Q: What does r2SCAN give for CsBaHg4 in P6/mmm?
A: The ε2 at 3 eV excluding the intraband (Drude) term is 8.4 and the ε2 at 5 eV excluding the intraband (Drude) term is 2.1.

Task: estimate the r2SCAN result for RhIr2Si2 in P-3m1.
Answer: ħω_p (intraband, unscreened) 6.17 eV, minimum unscreened ħω_p over polarizations 5.51 eV, lowest-energy plasmon 22.07 eV, solar energy absorption of an opaque layer 43 %, fraction of daylight transmitted by a 10-nm-thick film 27 % and hyperbolic spectral bandwidth Δ(ħω) 0.00 eV

Task: estimate the r2SCAN result for Bi2SbS in R-3m.
Answer: lowest q = 0 optical phonon frequency ν_opt (minus sign if imaginary) -36.73 cm^-1

Q: What does r2SCAN give for ScHf3Ir12 in P4/mmm?
A: The ε2 at 3 eV excluding the intraband (Drude) term is 23 and the ε2 at 5 eV excluding the intraband (Drude) term is 16.

Q: What does r2SCAN give for ZrCo3As2 in C2/m?
A: The magnetic polarization J is 0.12 T and the spin polarization at the Fermi level is 27 %.

Task: estimate the r2SCAN result for Ti3Al in contact with amorphous ZrO2 (remark: a learned potential made the glass; this method failed a lab check: effective work function on HfO₂).
Answer: gate electrode EWF 3.742 eV

Task: estimate the r2SCAN+rVV10 result for RbPSeS2 in Immm (temp. 300 K).
Answer: phonon thermal conductivity 0.71 W m⁻¹ K⁻¹, lattice thermal conductivity without isotope scattering 0.71 W m⁻¹ K⁻¹, polycrystalline lattice thermal conductivity (100 nm grain size) 0.61 W m⁻¹ K⁻¹, lattice thermal diffusivity 0.53 mm²/s, isochoric heat capacity per unit volume 1.33 MJ/(m³ K) and heat-capacity-weighted anharmonic linewidth-to-frequency ratio in percent 7.0

Q: What does r2SCAN give for Sr2CeIrO6 in P2_1/c?
A: The rms displacement u_rms of Sr along [100] at T = 298 K is 0.091 Å, the √⟨u_b²⟩ of Sr at 298 K is 0.093 Å, the root mean square atomic displacement (Sr, ∥ c, 298 K) is 0.092 Å, the rms displacement u_rms of Ce along [100] at T = 298 K is 0.063 Å, the √⟨u_b²⟩ of Ce at 298 K is 0.063 Å and the root mean square atomic displacement (Ce, ∥ c, 298 K) is 0.064 Å.

Q: What does r2SCAN with HSE06 band edges give for In vacancy in InGa7As8 in F-43m?
A: The triple acceptor level (-2/-3) above Ev is 0.68 eV and the triple acceptor level (-2/-3) below Ec is 0.37 eV.

Task: estimate the HSE06+SOC result for InSbS in Cm.
Answer: undoped Seebeck coefficient at 600 K in the density-of-states scattering model -896 uV/K and undoped Seebeck coefficient at 900 K in the density-of-states scattering model -566 uV/K

Q: What does r2SCAN give for HfZr2Ni2Pd2Sb4 in Pm (remark: metallic, and in good metals electrons carry most of the heat)?
A: The Pugh's ratio B/G is 2.92, the longitudinal sound velocity vL is 4.31 km/s, the sound velocity vT (shear mode) is 2.09 km/s, the average sound velocity is 2.35 km/s, the T_Debye is 258 K and the glass limit of κ_lat is 0.64 W m⁻¹ K⁻¹.

Task: estimate the r2SCAN+rVV10 result for KCaBr3 in Pnma (at 300 K).
Answer: phonon thermal conductivity 0.66 W m⁻¹ K⁻¹, lattice thermal conductivity without isotope scattering 0.66 W m⁻¹ K⁻¹, polycrystalline lattice thermal conductivity (100 nm grain size) 0.61 W m⁻¹ K⁻¹, lattice thermal diffusivity 0.53 mm²/s, isochoric heat capacity per unit volume 1.24 MJ/(m³ K) and heat-capacity-weighted anharmonic linewidth-to-frequency ratio in percent 6.9

Task: estimate the HSE06 result for lithium replacing silicon (Li_Si) (site 5 of 5) in SiC in P3m1 (1 out of 35).
Answer: computed gap between the highest occupied and lowest unoccupied levels 1.208 eV, total spin magnetic moment of the cell 3 Bohr magnetons and highest spin magnetic moment among all atomic sites 0.311 Bohr magnetons

Task: estimate the r2SCAN result for YMnPt6 in P4/mmm.
Answer: average QTAIM charge of Y 1.80 e, average QTAIM charge of Mn 1.12 e and average QTAIM charge of Pt -0.49 e

Task: estimate the r2SCAN result for Fr2RuO2F4 in C2/m.
Answer: splitting of the top two valence bands 1.62 eV

Q: What does r2SCAN give for Bi2O3 in R-3c?
A: The magnitude of the O quadrupole coupling constant is 3.01 MHz and the highest O NQR frequency is 0.896 MHz.

Task: estimate the r2SCAN result for YMg4Pt in Pmma.
Answer: average QTAIM charge of Y 1.35 e, average QTAIM charge of Mg 0.84 e and average QTAIM charge of Pt -4.52 e

Task: estimate the r2SCAN result for V3AsN in Cmcm.
Answer: enthalpy of formation -0.87 eV/atom

Q: What does r2SCAN give for a (100)-oriented K2AlF5 surface in P4/mmm (terminated by a half-occupied layer of K over 2 F, from the bulk band edges)?
A: The surface IP is 6.05 eV.

Task: estimate the r2SCAN result for Sc5Mg2RhPt2 in P4/mbm.
Answer: average QTAIM charge of Sc 1.40 e, average QTAIM charge of Mg 0.70 e, average QTAIM charge of Rh -2.57 e and average QTAIM charge of Pt -2.91 e

Task: estimate the r2SCAN+rVV10 result for Sc4Se3S in R-3m.
Answer: mass per unit volume 4.77 g/cc, E_hull (compound itself excluded from the hull) 42 meV atom⁻¹, cohesion energy 5.41 eV/atom and N(EF) 0.54 per eV per atom

Q: What does HSE06 give for germanium replacing indium (Ge_In) in Ag2In2SSe3 in C2 (1 out of 8)?
A: The computed width of the largest electronic gap close to EF is 0.695 eV and the computed gap between the highest occupied and lowest unoccupied levels is 0.000 eV.

Task: estimate the r2SCAN with HSE06 band edges result for interstitial H in zinc-blende ZnS in F-43m (in the growth that favours it most).
Answer: ΔHf (EF = E_VBM + Eg/2) 2.11 eV

Q: What does r2SCAN give for a (150)-oriented CrB-type TaB surface?
A: The work function is 4.62 eV.
Experiment gives TaB (Cmcm) a work function of 2.9 eV.

Q: What does PBEsol give for FeCo2NiN in P4/mmm?
A: The density of electronic states g(E) within roughly 0.2 eV on either side of the Fermi level is 1.038 states/eV per atom, the degree of spin polarisation around EF is -51.95 %, the Hill-averaged shear modulus GH is 111.4 GPa, the VRH-averaged elastic modulus E is 288.9 GPa, the C11 is 473.7 GPa and the C12 is 135.3 GPa.

Task: estimate the r2SCAN result for a (110)-oriented Ag2C3Se3 surface in P-1.
Answer: γ_surf 0.16 J/m^2

Q: What does r2SCAN+rVV10 give for Cs3CeDy3Se8 in R-3m (remark: 4f levels left out)?
A: The computed Eg^dir is 1.05 eV.

Task: estimate the PBEsol result for a (013)-oriented Mg2Hg surface in Pnma.
Answer: γ_surf 0.72 J/m^2

Q: What does PBEsol give for LaCuO2 in P6_3/mmc?
A: The atomic volume is 17.7 Å^3/atom.
As measured, LaCuO2 (R-3m) has a volume of 18.10 Å³/atom (diffraction).

Q: What does r2SCAN+rVV10 with HSE06 band edges give for Fm-3m Cu(100) on P4/nmm NdOCl(001) (remark: this method failed a lab check: a barrier's change between two metals on one substrate; 4f levels left out)?
A: The Schottky barrier to the conduction band is 2.03 eV and the Schottky barrier to the valence band is 3.91 eV.

Q: What does r2SCAN with HSE06 band edges give for fluorine replacing sulfur (F_S) in Y2ScInS6 in R3 (Wyckoff position 9b at (0.04, 0.35, 0.77))?
A: The transition level (+1/-1) above Ev is 2.36 eV and the transition level (+1/-1) below Ec is 0.28 eV.

Task: estimate the r2SCAN result for a (10-11)-oriented KLaFe(CN)6 surface in P-31c (terminated by a half-occupied layer of FeN2 over K).
Answer: γ_surf 0.72 J/m^2